Calculated properties

| Compound | Space group | Theory | Average volume per atom [Å3/atom] | experiment |
|---|---|---|---|---|
| trigonal ordered MgSe$_{0.5}$Te$_{0.5}$ | #156 | DFT-PBEsol | 29.6 | - |
| rhombohedral HgTl$_6$ | #148 | r2SCAN+rVV10 | 28.2 | - |
| orthorhombic Pd$_6$Sb$_5$Sr$_3$ | #59 | DFT-r2SCAN | 23.1 | - |
| neltnerite (CaMn$_6$O$_{12}$Si) | - | r2SCAN+U | 10.7 | volume = 10.52 Å³/atom (diffraction) |